## C₄H₁₂I₅N [C2/c, #15]
r2SCAN+rVV10 results
electron effective mass along the b axis: 0.24 m0
electron effective mass along the a axis: 0.24 m0

## barium metaniobate [Pmma, #51], biaxially strained by +2.4% in the (001) plane, cell otherwise fixed
DFT (r2SCAN) results
remark: doubtful: the result may have an error that comes from the set-up or the analysis
electron band mass: 0.68 m0

## GaLiO₆Si₂ clinopyroxene [C2/c, #15], Si-site P
r2SCAN with HSE06 band edges results
remark: The perfect crystal gains by a distortion that a defect or a carrier set off in another calculation, so it is probably unstable at 0 K, and these numbers are for the undistorted form
emission bandwidth at 300 K for hole capture by a center of charge 0: 0.92 eV

## BrI₆Nb₃Te [P3m1, #156]
r2SCAN+rVV10 results
volume per atom: 31.6 Å³ per atom

## CdMgS₂ [Pmn2₁, #31], [001] axis strained uniaxially by +1.2%
DFT (r2SCAN) results
lowest ω_opt(Γ) (< 0 if imaginary): 49.54 cm⁻¹
mean clamped-ion dielectric constant: 4.516
zero-frequency electronic refractive index (directional average): 2.125

## La₂MgRu [Cmcm, #63]
r2SCAN+rVV10 results
principal EFG component V_zz at the La site: -8.55 ×10²¹ V/m²
electric field gradient asymmetry η at the lanthanum nucleus: 0.69
La quadrupolar coupling constant C_Q (absolute value): 42.6 MHz
highest NQR transition frequency for La: 8.66 MHz
principal EFG component V_zz at the Mg site: -1.74 ×10²¹ V/m²
electric field gradient asymmetry η at the magnesium nucleus: 0.21

## CuGaTe₄Zn₂ [I4̄2m, #121], T/K = 300
r2SCAN+rVV10 results
third-order force as a percentage of the second-order force for classical thermal displacements: 21
four-phonon percentage of the total scattering rate of heat-carrying phonons: 16
percentage contribution of tunneling to thermal conductivity: 1

## wurtzite-stannite copper zinc silicon selenide
DFT (r2SCAN) results
fixed-lattice dE_VBM/dT at 300 K: -0.02 meV/K
fixed-lattice zero-point renormalisation of the valence band edge: 15 meV
VB edge energy shift ΔE_v at 300 K excluding lattice expansion: 6 meV

## α-V2O5 [Pmmn]
r2SCAN+rVV10 and r2SCAN results
electron–LO-phonon coupling constant α_e: 2.80
polaron binding energy E_pol (electron): 255 meV
hole polaron coupling constant (Froehlich alpha): 3.08
binding energy of the hole polaron: 290 meV

## CaSi₃Sr [Cmcm, #63]
DFT (r2SCAN) results
reflectivity at 450 nm: 36 %
reflectivity at 550 nm: 22 %
reflectivity at 633 nm: 32 %
reflectivity at 650 nm: 35 %

## trigonal silver dicyanamide (AgC₂N₃)
r2SCAN+D4 results
lowest ω_opt(Γ) (< 0 if imaginary): 13.04 cm⁻¹
mean clamped-ion dielectric constant: 3.770
zero-frequency electronic refractive index (directional average): 1.942
birefringence Δn (n_e − n_o): 0.640

## CaF₈In₂ [C2/m, #12]
hybrid DFT (HSE06) results
calculated direct gap E_g^dir: 6.43 eV
calculated E_g (with SOC): 6.41 eV

## YPt4In [F-43m]
DFT (r2SCAN) results
average partial charge on yttrium by Bader partitioning: 1.85 e
average partial charge on platinum by Bader partitioning: -0.63 e
average partial charge on indium by Bader partitioning: 0.69 e

## orthorhombic AIS (100), 14.0 Å thick
WC results
calculated minimum direct band gap: 0.773 eV
experiment: bulk AgInS2 (Pna21): band gap 1.98 eV (300 K, polarized electroreflectance)

## Al₂Th₃ [P4/mbm, #127]
DFT (r2SCAN) results
electronic density of states N(E_F) with SO coupling: 1.25 per eV per atom

## hexagonal Laves phase Be₂Fe
DFT (r2SCAN) results
G-modulus: 158 GPa
Young's modulus of elasticity: 353 GPa

## CuMgO₇V₂ [P2/c, #13]
r2SCAN+U results
mean Cu Bader volume: 10.6 Å³
mean Mg Bader volume: 4.9 Å³
mean V Bader volume: 7.3 Å³
mean O Bader volume: 15.1 Å³

## Al₂In₂N₃Sb [Pm, #6]
DFT (PBEsol) results
volume per atom: 16.5 Å³ per atom

## Li₃Sb₂Sm [P3̄m1, #164]
DFT (r2SCAN) results
reflectivity at 450 nm: 41 %
reflectivity at 550 nm: 40 %
reflectivity at 633 nm: 42 %
reflectivity at 650 nm: 43 %

## HI₂Np [Cm, #8]
r2SCAN+rVV10 results
mean Np Bader volume: 20.9 Å³
mean H Bader volume: 8.0 Å³
mean I Bader volume: 41.8 Å³

## hexagonal rubidium magnesium fluoride [P6₃/mmc, #194]
DFT (r2SCAN) results
ε_∞: 2.09
vibrational part of the static dielectric constant: 3.68
refr. index: 1.45
Δn: 0.002
reflectance R (hν < E_g): 0.033
electronic polarizability volume: 4.44 Å³ per formula unit

## titanium trisulfide [P2₁/m, #11]
LAK results
formation energy per atom: -1.09 eV/atom

## Se₃TeZn₄ [P4̄3m, #215]
DFT (r2SCAN) results
rate of change of band-gap energy with temperature at 300 K: -0.38 meV/K
zero-point renormalization of the band gap: -65 meV
total bandgap shift (zero-point + thermal) at 300 K: -146 meV
ΔE_g (0 K → 300 K): -81 meV
Tr(ε_∞)/3: 6.80

## Al₂Ca₃P₄ [C2/c, #15]
r2SCAN+rVV10 results
r2SCAN phonon thermal conductivity in the a direction at 300 K from Boltzmann transport theory: 3.43 W m-1 K-1
κ_L along b at 300 K (r2SCAN, phonon BTE): 3.24 W m-1 K-1
c-axis lattice thermal conductivity at 300 K from the Boltzmann transport equation with r2SCAN: 2.72 W m-1 K-1
phonon mean free path at which the normalized cumulative κ_L reaches 0.5 (BTE with r2SCAN, T = 300 K): 29.3 nm
κ_L (avg., isotopically pure, 300 K, r2SCAN-BTE): 3.14 W m-1 K-1
4ph scattering rate Γ_4ph normalised by the total rate for heat-carrying modes at 300 K (BTE with r2SCAN force constants): 12.5 %

## BaFeO₆Rh [P312, #149]
r2SCAN+U results
electron band mass: 26.00 m0

## K₆Na₁₄Tl₁₈Zn [Pm3̄, #200]
DFT (r2SCAN) results
B_0: 19 GPa

## N₁₇Ti₁₆ [P1̄, #2]
r2SCAN+rVV10 results
net magnetization: 0.00 μ_B/atom

## La2AuAl7 [P-4m2], on the lattice of Sr2AuAl7
SCAN results
remark: doubtful
density of electronic states g(E) within roughly 0.2 eV on either side of the Fermi level: 0.280 states/eV per atom

## Cu₂K₂S₄Th [C2/m, #12]
DFT (r2SCAN) results
volume per atom: 23.1 Å³ per atom

## Y6SbP3Se2 [C2/m]
DFT (r2SCAN) results
ω_p: 3.88 eV
Fermi velocity v_F (rms): 6.88 ×10⁵ m/s
ρλ: 23.4 ×10⁻¹⁶ Ω m²
smallest principal plasma frequency: 3.46 eV
highest plasma frequency ω_p in any direction: 4.11 eV
ρλ product along the best axis: 20.8 ×10⁻¹⁶ Ω m²

## Ba₃LaS₆Sc [R3̄c, #167], positive charge carriers (holes)
r2SCAN with spin–orbit coupling results
Seebeck coefficient S at T = 900 K and doping concentration 1e+18 cm⁻³: 797 μV/K
Seebeck coefficient S at T = 900 K and doping concentration 1e+19 cm⁻³: 599 μV/K
Seebeck coefficient S at T = 900 K and doping concentration 1e+20 cm⁻³: 401 μV/K
Seebeck coefficient S at T = 900 K and doping concentration 1e+21 cm⁻³: 207 μV/K

## Cu₂GeSTe₃Zn [Cm, #8]
r2SCAN+rVV10 results
vib. free energy (50 K): 27 meV/atom
vib. free energy (100 K): 21 meV/atom
vib. free energy (200 K): -2 meV/atom
vib. free energy (298 K): -36 meV/atom
vib. free energy (600 K): -183 meV/atom
vib. free energy (1000 K): -439 meV/atom